Q: What does GW (G₀W₀@PBE) give for HfTiO4 (space group P-4m2)?
A: The calculated VBM–CBM gap is 3.96 eV.
In experiments on HfTiO4 (orthorhombic, Pbcn), the optical gap is 3.42 eV (film, as deposited, indirect allowed transition, XPS Hf:Ti 0.48:0.52, optical absorption).

Task: estimate the DFT-PBE result for ScInO3 (space group R3c).
Answer: calculated VBM–CBM gap 2.93 eV

Q: What does DFT (r2SCAN) give for LiEu2CuSb2 (space group Pmma)?
A: The calculated VBM–CBM gap is 0.00 eV.

Task: estimate the DFT (r2SCAN) result for CrMnAs (space group P4/nmm).
Answer: calculated VBM–CBM gap 0.00 eV

Q: What does hybrid DFT (HSE06) give for Zn4TeS3 (space group P-43m)?
A: The calculated VBM–CBM gap is 2.30 eV.

Task: estimate the DFT-PBE result for Ge3Sn (space group R3m) (+3% uniaxial strain parallel to [11-20]).
Answer: calculated VBM–CBM gap 0.00 eV

Q: What does hybrid DFT (HSE06) give for NaVMoO6 (space group Cm)?
A: The calculated VBM–CBM gap is 4.24 eV.

Task: estimate the DFT (r2SCAN) result for a (11-20)-oriented surface of Y3In2N5 (space group R-3m) (6.9 Å thick film).
Answer: calculated VBM–CBM gap 0.84 eV

Task: estimate the r2SCAN+D4 result for (C4H6N2Br)Br (space group P21/m).
Answer: calculated VBM–CBM gap 4.40 eV

Q: What does hybrid DFT (HSE06) give for RbTlCrO4 (space group Pnma)?
A: The calculated VBM–CBM gap is 3.55 eV.

Q: What does r2SCAN+rVV10 give for SrPtSb (space group I41md)?
A: The calculated VBM–CBM gap is 0.00 eV.

Q: What does DFT (r2SCAN) give for alpha-TiO?
A: The calculated VBM–CBM gap is 0.00 eV.

Task: estimate the hybrid DFT (HSE06) result for alpha-TiBr3.
Answer: calculated VBM–CBM gap 2.56 eV

Q: What does DFT (LDA) give for zinc-blende CdTe (at p = 2 GPa)?
A: The calculated VBM–CBM gap is 0.76 eV.
In the lab, CdTe (F-43m) at ambient pressure shows a band gap of 1.44 eV.

Q: What does DFT (r2SCAN) give for Li2GeAs2 (space group Ibam)?
A: The calculated VBM–CBM gap is 0.00 eV.

Task: estimate the DFT-PBEsol result for Hf3InC (space group Pm-3m).
Answer: calculated VBM–CBM gap 0.00 eV